Calculated properties

| Formula | Symmetry | Case | Functional | Remark | Result | observed |
|---|---|---|---|---|---|---|
| Co2La6Pt | P-31m | - | PBEsol+DMFT | - | electronic heat capacity coefficient γ 17.046 mJ/(mol K²) | - |
| N2Ti2WZr | Amm2 | - | PBEsol+DMFT | - | electronic heat capacity coefficient γ 8.208 mJ/(mol K²) | - |
| As4Ca3Pd4 | Immm | - | r²SCAN | - | energy above hull 20 meV/atom; cohesive energy 4.05 eV/atom; states at Fermi level 0.44 per eV per atom; unenhanced Sommerfeld coefficient 11.4 mJ/(mol K²); density 6.34 g/cm³ | - |
| Pt2S3Se3Ti | P3m1 | -4.5% (0001) biaxial strain | PBEsol+DMFT | - | electronic heat capacity coefficient γ 2.133 mJ/(mol K²) | - |
| Cu2RhS4 | Imma | - | r²SCAN | - | energy above hull 74 meV/atom; cohesive energy 3.92 eV/atom; states at Fermi level 0.81 per eV per atom; unenhanced Sommerfeld coefficient 13.44 mJ/(mol K²); density 5.09 g/cm³ | - |
| amorphous Ge38Se62 | - | - | r²SCAN+rVV10 | a learned potential made the glass | vibrational entropy at 300 K 4.76 k_B per atom; zero-point energy 27.9 meV/atom | - |
| VSn3SSe7 | P3m1 | - | PBEsol+DMFT | - | electronic heat capacity coefficient γ 56.12 mJ/(mol K²) | - |
| TaRh | P4/nmm | - | GGA-PBEsol | - | lowest optical phonon at the zone centre (negative if imaginary) 120.4 cm⁻¹; mean linear thermal expansion coefficient at 300 K 6.982 10⁻⁶/K; mean Grüneisen parameter at 300 K 1.919; heat capacity at constant pressure at 300 K 49.72 J/(mol K); entropy at 298.15 K 76.44 J/(mol K) | - |
| Cl2N6Zr7 | P-3m1 | - | r²SCAN+rVV10, harmonic | - | ratio of the lowest phonon gap's upper edge to its lower (1 if there is no gap) by r2SCAN 1.28; zero-point energy by r2SCAN 56.5 meV per atom; vibrational entropy at 298 K by r2SCAN 321 J/(mol K) | - |
| HfO12Pb2Sc4 | P1 | - | r²SCAN, harmonic, at constant volume | - | harmonic heat capacity at 298 K by r2SCAN 370 J/(mol K) | - |
| FLa2N | R-3m | - | r²SCAN | - | energy above hull 60 meV/atom; cohesive energy 5.66 eV/atom; states at Fermi level 0.31 per eV per atom; unenhanced Sommerfeld coefficient 2.96 mJ/(mol K²); density 7.04 g/cm³ | - |
| C2ScW | R-3m | - | r²SCAN | - | energy above hull 0.0 meV/atom; cohesive energy 7.28 eV/atom; states at Fermi level 0.40 per eV per atom; unenhanced Sommerfeld coefficient 3.80 mJ/(mol K²); density 9.46 g/cm³; formation energy with spin-orbit coupling -0.459 eV/atom | - |
| zircon-type O4VY | - | element: O | r²SCAN, harmonic, at constant volume | - | harmonic heat capacity at 298 K by r2SCAN 110.4 J/(mol K) | heat capacity 115 J/(mol K) (zircon, 298 K) |
| HfN2Sn2Zr3 | P3m1 | - | r²SCAN | - | energy above hull 92 meV/atom; cohesive energy 6.13 eV/atom; states at Fermi level 0.42 per eV per atom; unenhanced Sommerfeld coefficient 7.84 mJ/(mol K²); density 8.70 g/cm³; formation energy with spin-orbit coupling -1.191 eV/atom | - |
| FKO6Te3 | R-3 | - | r²SCAN | - | vibrational entropy (50 K) 35 J/(mol K); vibrational entropy (100 K) 96 J/(mol K); vibrational entropy (200 K) 202 J/(mol K); vibrational entropy (298 K) 285 J/(mol K); vibrational entropy (600 K) 455 J/(mol K); vibrational entropy (1000 K) 590 J/(mol K) | - |
| rock-salt NbC | Fm-3m | - | PBEsol+DMFT | - | electronic heat capacity coefficient γ 1.844 mJ/(mol K²) | Sommerfeld coefficient 2.84 mJ/(mol K²) (nearly stoichiometric, composition closest to 1:1) |
| ScRhGa5 | P4/mmm | - | PBEsol+DMFT | - | electronic heat capacity coefficient γ 4.886 mJ/(mol K²) | - |
| Hg4S3Se | Pmn21 | - | r²SCAN+rVV10 | - | energy above hull 42 meV/atom; cohesive energy 2.07 eV/atom; states at Fermi level 0.004 per eV per atom; unenhanced Sommerfeld coefficient 0.064 mJ/(mol K²); density 7.68 g/cm³; formation energy with spin-orbit coupling -0.215 eV/atom | - |
| Fe3Hf4V3W2 | R-3m | - | PBEsol+DMFT | - | electronic heat capacity coefficient γ 79.15 mJ/(mol K²) | - |
| HgMgTe2 | R3m | - | first-order quasi-harmonic phonons in HSE06 (with r²SCAN's k-mesh correction) | - | Reuss bulk modulus at 300 K by HSE06 37.6 GPa; mean linear thermal expansion from 300 to 1000 K by HSE06 7.2 10⁻⁶/K; mean linear thermal expansion at 300 K by HSE06 6.8 10⁻⁶/K; mean Grüneisen parameter at 300 K by HSE06 0.67; heat capacity at constant pressure at 300 K by HSE06 96.4 J/(mol K); thermal pressure coefficient at 300 K by HSE06 0.77 MPa/K | - |
| FeGe2LaRu | I-4m2 | - | r²SCAN | - | energy above hull 51 meV/atom; cohesive energy 5.09 eV/atom; states at Fermi level 0.50 per eV per atom; unenhanced Sommerfeld coefficient 5.85 mJ/(mol K²); density 7.94 g/cm³ | - |
| NiPt | I4/mmm | - | r²SCAN | - | energy above hull 51 meV/atom; cohesive energy 5.25 eV/atom; states at Fermi level 0.83 per eV per atom; unenhanced Sommerfeld coefficient 3.92 mJ/(mol K²); density 16.03 g/cm³; formation energy with spin-orbit coupling -0.074 eV/atom | NiPt (P4/mmm): formation enthalpy -19 kJ/mol (298 K, calorimetry); Pt0.5Ni0.5 (alloy, disordered fcc, Fm-3m): Sommerfeld coefficient 12.81 mJ/(mol K²) (polycrystal, disordered, low-temperature specific heat) |
| La8RuPd2 | C2/m | - | r²SCAN | - | energy above hull 51 meV/atom; cohesive energy 4.56 eV/atom; states at Fermi level 0.96 per eV per atom; unenhanced Sommerfeld coefficient 24.9 mJ/(mol K²); density 6.60 g/cm³ | - |
| Al3Ba4Pd2 | C2/m | - | r²SCAN | - | energy above hull 56 meV/atom; cohesive energy 3.46 eV/atom; states at Fermi level 0.61 per eV per atom; unenhanced Sommerfeld coefficient 12.87 mJ/(mol K²); density 4.95 g/cm³ | - |